First-principles data

crystal & space group & case & theory & remark & result & measured \\
\hline
CdTl4O3 & R-3m & - & HSE06 & - & calculated least direct gap 1.36 eV & - \\
SrAgF4 & I4/mcm & - & r2SCAN shifted to the HSE06 gap & - & refractive index at 589 nm (across c) 1.60; refractive index at 589 nm (along c) 1.71 & - \\
Y2CaTe3 & P-3m1 & - & r2SCAN+rVV10 & - & states at Fermi level with spin-orbit coupling 0.39 per eV per atom & - \\
ThAg2Cs2Se4 & C2/m & - & r2SCAN+rVV10 & - & rms displacement at 298 K (Th, a) 0.093 Å; rms displacement at 298 K (Th, b) 0.084 Å; rms displacement at 298 K (Th, c) 0.099 Å; rms displacement at 298 K (Se, a) 0.108 Å; rms displacement at 298 K (Se, b) 0.109 Å; rms displacement at 298 K (Se, c) 0.113 Å & - \\
Ga2MgTe4 & I-4 & - & r2SCAN and r2SCAN+rVV10 & - & electronic permittivity 7.73; ionic permittivity 2.52; refractive index 2.78; birefringence 0.072; reflectance below the gap 0.222; electronic polarisability 36.9 Å³ per formula unit & - \\
Ti2ON2 & P1 & - & r2SCAN & - & nearest neighbours (Ti–N) 1.93 Å; nearest neighbours (Ti–O) 2.00 Å & - \\
TlPdNd & P-62m & - & r2SCAN & - & elastic constant (C11) 122 GPa; elastic constant (C12) 70.3 GPa; elastic constant (C13) 72.5 GPa; elastic constant (C33) 101 GPa; elastic constant (C44) 37.1 GPa & - \\
Al3SrSi & P4/nmm & - & PBEsol & - & density 3.14 g/cm³; energy above competing phases 11 meV/atom; states at Fermi level 0.42 per eV per atom & - \\
VTiCrS4 & Cm & - & r2SCAN & - & bulk modulus 77 GPa & - \\
ordered BeSn0.5Si0.5As2 & I-4 & electrons as charge carriers & HSE06 + SOC & - & Seebeck coefficient at 900 K (doping 1e+18 per cm³) -559 μV/K; Seebeck coefficient at 900 K (doping 1e+19 per cm³) -366 μV/K; Seebeck coefficient at 900 K (doping 1e+20 per cm³) -206 μV/K; Seebeck coefficient at 900 K (doping 1e+21 per cm³) -118 μV/K & - \\
LN-type zinc metatitanate & - & oxygen 1s core state & HSE06 & - & binding energy from the valence band top 526.54 eV & - \\
Ca2SbPtN2 & Pmmm & - & r2SCAN & - & formation energy -0.5 eV per atom & - \\
alpha-quartz germania & P3121 & germanium vacancy defect paired with fluorine substituting for oxygen & r2SCAN & F_O–v_Ge(-3) may not be converged; F_O–v_Ge can rearrange into a lower defect & metastable transition level above valence band (-2/-3) 2.84 eV & - \\
KGd2CuSe4 & Cmcm & - & r2SCAN+rVV10 & - & elastic constant (C44) 19.8 GPa; elastic constant (C55) 27.1 GPa; elastic constant (C66) 40.5 GPa & - \\
Cr4CdCuS8 & F-43m & - & r2SCAN & - & magnetisation 0.50 T; spin polarisation at Fermi level 95 % & - \\
Ga2NbHf2 & P4/mbm & - & r2SCAN & metallic, and in good metals electrons carry most of the heat & bulk over shear modulus 1.50; longitudinal sound speed 4.90 km/s; transverse sound speed 2.91 km/s; mean sound speed 3.22 km/s; Debye temperature 364 K; minimum lattice thermal conductivity 0.86 W/(m K) & - \\
zirconyl fluoride (ZrOF2) & Pca21 & mobile holes (h⁺) & HSE06 + SOC & - & highest power factor over relaxation time (300 K) 9.5 ×10¹⁰ W/(m K² s); highest power factor over relaxation time (600 K) 27 ×10¹⁰ W/(m K² s); highest power factor over relaxation time (900 K) 39 ×10¹⁰ W/(m K² s) & - \\
ZnCuAgSiTe4 & I-4 & - & r2SCAN+rVV10 & - & vibrational free energy (50 K) 25 meV/atom; vibrational free energy (100 K) 18 meV/atom; vibrational free energy (200 K) -8 meV/atom; vibrational free energy (298 K) -45 meV/atom; vibrational free energy (600 K) -202 meV/atom; vibrational free energy (1000 K) -470 meV/atom & - \\
Ni2CoTiSb4 & P2/m & - & r2SCAN+rVV10 & - & largest atomic moment 1.05 μB; magnetisation 0.00 T; size of the spin polarisation at Fermi level 0.00 %; lead of parallel spins over the best other order -22 meV per magnetic atom & - \\
NaBiF6 & R-3 & - & GLLB-SC & doubtful & hole mass (harmonic mean over directions) 3.318 m_e & - \\
SnCuLa & P63/mmc & - & r2SCAN + SOC & The undoped crystal's own electrons and holes change the coefficient by 10 μV/K or more up to 10²⁰ per cm³ at 300 K, up to 10²¹ at 600 K and up to 10²¹ at 900 K, and the second set's often at heavier doping and lower temperature too. Those values, of which some even have their sign reversed, hang on the overlap, and on giving electrons and holes the same relaxation time. r2SCAN can close a real gap. HSE06 gives these bands no gap & undoped conductivity over relaxation time (300 K) 78 ×10¹⁸ per Ω m s; undoped conductivity over relaxation time (600 K) 77 ×10¹⁸ per Ω m s; undoped conductivity over relaxation time (900 K) 78 ×10¹⁸ per Ω m s & - \\
α-FeSi2 on CdZnTe2 (110) & - & - & r2SCAN & - & interface energy 1.72 J/m² & - \\
GaCo2Fe & Fm-3m & pressure: 3 GPa & PBEsol & - & net magnetic moment 1.2 μB per atom & GaCo2Fe (Fm-3m) at ambient pressure: saturation moment per atom = 1.26 μB \\
TaAgPtNi & I-4m2 & - & PBEsol & - & formation energy -0.2 eV per atom & - \\